Calculated properties

With r2SCAN, we obtain for AgScS₂ (space group C2/m, #12) a r2SCAN gap without the coupling of 1.33 eV. Calculations on SrCaPdO₃ (space group Imm2, #44) with r2SCAN yield a r2SCAN gap without the coupling of 0.69 eV. Experiment gives ScVO4 (I41/amd) an optical gap of 3.49 eV (77 K, lowest band of the luminescence excitation spectrum). Calculations on scandium orthovanadate (ScVO₄) (space group C2/m, #12) with r2SCAN yield a r2SCAN gap without the coupling of 2.71 eV. With r2SCAN, we obtain for Ca₃Mg₂Cu₂Sb₄ (space group P-3m1, #164) a r2SCAN gap without the coupling of 0.34 eV. Calculations on Cs₂La₂CeS₆ (space group C2/m, #12) with r2SCAN yield a r2SCAN gap without the coupling of 1.47 eV. With r2SCAN, we obtain for Na₆AtBr₅ (space group C2/m, #12) a r2SCAN gap without the coupling of 4.22 eV. Calculations on Rb2BaThSe4 (space group P2/m) with r2SCAN yield a r2SCAN gap without the coupling of 2.33 eV. With r2SCAN, we obtain for BaSr2Ti2O7 (space group I4/mmm) a r2SCAN gap without the coupling of 2.26 eV. Calculations on HfFeRuSi (space group F-43m) with r2SCAN yield a r2SCAN gap without the coupling of 0.57 eV. With r2SCAN, we obtain for K₂CdSeS (space group P2₁/m, #11) a r2SCAN gap without the coupling of 1.94 eV. Calculations on C₁₂H₆F₂N₂O₂ (space group P-1, #2) with r2SCAN yield a r2SCAN gap without the coupling of 3.09 eV. Calculations on Ba₅Bi₅O₁₃ (space group C2, #5) with r2SCAN yield a r2SCAN gap without the coupling of 0.64 eV. Calculations on Sr₂P₇Br (space group P2₁3, #198) with r2SCAN yield a r2SCAN gap without the coupling of 2.40 eV. With r2SCAN, we obtain for CsNa₂PSe₄ (space group I-42m, #121) a r2SCAN gap without the coupling of 2.11 eV. When NaIn5S8 (phase not stated) is measured, the band gap is 2.4 eV. Calculations on NaIn5S8 (space group F-43m) with r2SCAN yield a r2SCAN gap without the coupling of 0.92 eV. Calculations on Sb(TeO₃)Cl (space group Pnma, #62) with r2SCAN yield a r2SCAN gap without the coupling of 3.77 eV.